First-principles data

Compound & Symmetry & System & Method & Remark & Result & lab value \\
\hline
HfBaOS$_2$ & #123 & - & r2SCAN meta-GGA & - & number of 5p electrons per barium atom in filled states 6.0; centre of gravity of the occupied Ba 5p states with respect to the top of the valence band -11.80 eV; number of 5d electrons per hafnium atom in filled states 2.2; centre of gravity of the occupied Hf 5d states with respect to the top of the valence band -2.92 eV; number of 2p electrons per oxygen atom in filled states 5.0; centre of gravity of the occupied O 2p states with respect to the top of the valence band -2.21 eV & - \\
RhLaO$_3$ & #62 & $\mathrm{V_{Rh}}$ & HSE06 hybrid DFT & - & trap level E$_t$ − E$_v$ (-3/-2) 0.43 eV; trap depth E$_c$ − E$_t$ (-3/-2) 1.70 eV & - \\
C18H16O4S2 & P21/c & - & HSE06+D3 & - & a-axis lattice constant 12.04 Å; b-axis length 8.773 Å; c-axis length 7.756 Å; theoretical density 1.477 g/cm³; average distance from each atom to its closest neighbor 1.217 Å; cell angle beta (conventional cell) 98.32 degrees & a = 12.164, b = 8.759, c = 7.875 Å (single crystal, 293 K, single-crystal diffraction, on the paper's own axes) \\
AlMgLa$_2$Se$_5$ & #36 & - & HSE06 hybrid DFT & - & theoretical energy gap 0.0 eV & - \\
NiFr$_2$H$_6$ & #225 & - & r2SCAN meta-GGA & - & m$_e$* 1.30 m_e & - \\
AlAu$_3$Nb$_{12}$ & #47 & - & r2SCAN meta-GGA & - & Drude plasma frequency 2.41 eV; Fermi-surface rms average of v$_F$ 1.69 ×10⁵ m/s; resistivity–mean free path product (ρλ) 16.2 ×10⁻¹⁶ Ω m²; smallest principal plasma frequency 1.99 eV; largest principal plasma frequency 2.74 eV; ρλ product along the best axis 13.4 ×10⁻¹⁶ Ω m² & - \\
ScHo$_2$Na$_3$Te$_6$ & #12 & - & r2SCAN+rVV10 & 4f levels left out & ΔE$_{hull}$ 4 meV atom⁻¹; theoretical density 5.59 g/cm³; formation energy with SOC -1.493 eV per atom & - \\
Mg3BN3 & P4/mmm & - & r2SCAN meta-GGA & without LO-TO splitting & ω$_{max}$(Γ) 1777 cm^-1 & - \\
PdIBr & #14 & - & r2SCAN+rVV10 shifted to the HSE06 gap & - & theoretical E$_{onset}$ − E$_g$ 0.02 eV; direct absorption edge (α = 10 μm⁻¹) 1.82 eV; α at 589 nm (direct transitions only) 45 per μm; ideal solar conversion efficiency of a 0.5 micron thick PV cell without phonon-assisted absorption 29.5 % & - \\
Bi$_2$TbO$_4$I & #123 & T = 300 K & r2SCAN meta-GGA & - & median v$_g$ (heat carriers, highest-κ direction) 1.7 km s⁻¹; κ-weighted median phonon lifetime for transport along the most conductive direction 10 ps & - \\
Sc$_2$CaS$_4$ & #63 & - & HSE06 hybrid DFT & - & theoretical energy gap 1.8 eV & - \\
(11$\bar{2}$0)-oriented CuNiMo surface & #187 & t$_{film}$ = 8.2 Å & DFT-LDA & - & theoretical energy gap 0.0 eV & - \\